Calculated properties

a-La0.49Hf0.26Ba0.25OxNy (N/(N+O) = 0.13) by r2SCAN+rVV10 (remark: a learned potential made the glass; this method failed its lab check; its conductivities tend to be low) -> diffuson thermal conductivity (Allen-Feldman) at 300 K 0.640 W m⁻¹ K⁻¹, thermal diffusivity D at T = 300 K 0.325 mm²/s
S4Y2Zn (Pnma, orthorhombic), Mg_Y center, position 4a, x/a = 0, y/b = 0, z/c = 0 by r2SCAN with HSE06 band edges -> number of singly occupied orbitals in the +3 charge state 0.00, number of singly occupied orbitals in the 0 charge state 1, number of singly occupied orbitals in the -1 charge state 0.00
FePt6Zr (P4/mmm, tetragonal) by DFT (r2SCAN) -> plasma energy 2.98 eV, rms Fermi velocity ⟨v_F²⟩^(1/2) 3.33 ×10⁵ m/s, figure of merit ρ_0λ 20.9 ×10⁻¹⁶ Ω m², lowest Drude plasma frequency 2.94 eV, largest principal value of ω_p 3.01 eV, ρλ product along the best axis 19.9 ×10⁻¹⁶ Ω m²
Hf6NiRu5 (Immm, orthorhombic) by DFT (r2SCAN) -> average Bader volume of Hf 13.1 Å³, average Bader volume of Ni 16.4 Å³, average Bader volume of Ru 21.2 Å³
CaNiSn3 (Cmmm, orthorhombic) by DFT (r2SCAN) -> bulk modulus B 66 GPa
Pd2Sc3Sn4 (P-6, hexagonal) by rMS-RPBEl -> computed bandgap energy 0.0 eV
bytízite (Cu3SbSe3), Co_Cu center, Wyckoff position 4c at (0.21, 0.25, 0.05) by r2SCAN with HSE06 band edges -> number of singly occupied orbitals in the 0 charge state 2, number of singly occupied orbitals in the -1 charge state 1, number of singly occupied orbitals in the -2 charge state 0.00
Co3Ge4Zr2 (Cmce, orthorhombic) by DFT (r2SCAN) -> DOS at the Fermi level 0.54 per eV per atom
As4CuScSi2 (I-4, tetragonal), (112) surface plane by DFT (r2SCAN) (remark: may be polar) -> surface formation energy 0.8 J/m^2
Sc2GeSe5 (C2/m) by r2SCAN+rVV10 -> total magnetic moment per atom 0.0 μ_B/atom
CdP2 (I4122, tetragonal), valence-band holes by r2SCAN + SOC (remark: The undoped crystal's own electrons and holes change the coefficient by 10 μV/K or more up to 10¹⁸ per cm³ at 900 K, and the second set's often at heavier doping and lower temperature too. Those values hang on the gap, and on giving electrons and holes the same relaxation time. r2SCAN usually makes a gap too narrow. HSE06 gives these bands a gap of 1.36 eV) -> thermopower at 900 K for a doping level of 1e+18 cm⁻³ 589 μV K⁻¹, thermopower at 900 K for a doping level of 1e+19 cm⁻³ 440 μV K⁻¹, thermopower at 900 K for a doping level of 1e+20 cm⁻³ 247 μV K⁻¹, thermopower at 900 K for a doping level of 1e+21 cm⁻³ 89 μV K⁻¹
SrCu2Al (R3m) by DFT (r2SCAN) -> mean atoms-in-molecules (AIM) charge on Sr 1.34 e, mean atoms-in-molecules (AIM) charge on Cu -1.03 e, mean atoms-in-molecules (AIM) charge on Al 0.72 e
IrNi2Ta2 (P4/mbm, tetragonal) by DFT (r2SCAN) -> formation energy per atom -0.5 eV atom⁻¹
CaGeO5Ti (C2/c, monoclinic), (100) surface plane, top layer O, then O and CaTiGeO by DFT (r2SCAN) -> computed band gap energy at the crystal face 2.81 eV
HfLaNbO6 (P-31c, trigonal), absolute temperature 600 K by DFT (r2SCAN) -> median mean free path of heat carriers 6.4 nm, median group velocity v_g of the heat carriers 2.4 km/s, median phonon lifetime (heat-carrying modes) 2.5 ps
NbNi2SeTe (Pnma, orthorhombic) by r2SCAN+rVV10 -> first-neighbor distance r(Ni–Se) 2.35 Å, first-neighbor distance r(Ni–Te) 2.53 Å, first-neighbor distance r(Nb–Se) 2.65 Å
layered perovskite K2O7SrTa2 by M06-SX -> computed largest energy gap near the Fermi level 4.139 eV, computed highest occupied to lowest unoccupied eigenvalue gap 4.139 eV [observed: optical gap = 3.8 eV (roughly, at an unstated temperature, by diffuse reflectance, on a powder)]
ordered Mg0.5Zn0.5Pd3 (P4/mmm, tetragonal) by DFT (r2SCAN) -> shortest Pd–Pd distance 2.71 Å, first-neighbor distance r(Pd–Zn) 2.74 Å, first-neighbor distance r(Mg–Pd) 2.75 Å
TiMnIr6 (P4/mmm) by DFT (r2SCAN) -> total magnetic moment per atom 0.0 μ_B/atom
CuLuS3Sr (Cmcm, orthorhombic), F_S center, site (0, 0.37, 0.56), multiplicity 8, Wyckoff letter f by hybrid DFT (HSE06) -> (+/0) thermodynamic transition level above the valence band edge 2.23 eV, (+/0) thermodynamic transition level below the conduction band edge 0.04 eV
CuS4ScSn (Imma, orthorhombic) by DFT (r2SCAN) -> mean atoms-in-molecules (AIM) charge on Cu 0.62 e, mean atoms-in-molecules (AIM) charge on Sc 1.88 e, mean atoms-in-molecules (AIM) charge on Sn 1.66 e, mean atoms-in-molecules (AIM) charge on S -1.04 e
Al2O3 (P21/m, monoclinic) by DFT (r2SCAN) -> bulk modulus B 124 GPa [observed: Al2O3 (corundum, R-3c): bulk modulus = 252 GPa]
C10H7F3O3 (P-1) by r2SCAN+rVV10 -> C44 7.1 GPa, C55 5.4 GPa, C66 5.2 GPa, C14 -0.1 GPa, C15 2.0 GPa, C16 -0.1 GPa
Cl7Nb3Se5 (P21/m, monoclinic), geometry: r2SCAN-rVV10 by G0W0@r2SCAN -> computed min. direct gap 2.29 eV [observed: band gap = 1.49 eV (monoclinic, 300 K)]
NiSb2Zn (P-3m1, trigonal) by DFT (PBEsol) -> min. optical phonon freq. at Γ (imag. as negative) 108.5 cm-1, basal-plane ρ_e-ph at 300 K 14.45 uOhm cm, ρ_ph(300 K) along c 19.82 uOhm cm, EPC constant λ 0.367, electronic mean free path at T = 300 K 9.611 nm
Ag2Ba3In (P4/mmm, tetragonal) by DFT (r2SCAN) -> shear modulus 13.0 GPa, elastic modulus (E) 33.3 GPa, Poisson coefficient 0.28, crystal density 5.79 g/cm3, bulk modulus 25.0 GPa, universal elastic anisotropy (A_U) 0.28
junction between β-(InxGa1−x)2O3 (x = 0.25) and β-Ga2O3 (substrate: β-In0.25Ga1.75O3(010)) by a dielectric-dependent hybrid + SOC (remark: this method failed a lab check: barrier for holes) -> VBO (first layer relative to the second layer) 0.00959 eV
Br2CeKTe (Cmcm, orthorhombic) by r2SCAN+rVV10 shifted to the HSE06 gap -> computed E_onset − E_g 1.11 eV, direct-transition absorption onset at α = 10 × 10⁴ cm⁻¹ 3.63 eV, α_dir(589 nm) 0.053 per μm, ideal solar conversion efficiency of a 0.5 micron thick PV cell without phonon-assisted absorption 4.7 %
BaPtGe1.5Si1.5 (I4mm, tetragonal), random substitutional alloy by DFT (r2SCAN) -> atomic volume 21 Å³/atom
RhRuScTa (F-43m, cubic) by DFT (r2SCAN) -> DOS at the Fermi level 0.77 per eV per atom
Ag2CdGeSe2Te2 (C2, monoclinic), (100) surface plane by DFT (r2SCAN) -> valence band maximum below the vacuum level 5.1 eV
P-6m2 WC(10-10) on P-62m CaAgP(10-10) by r2SCAN+rVV10 -> shortest interatomic distance across the interface 1.87 Å, potential step due to the interface dipole 2.04 eV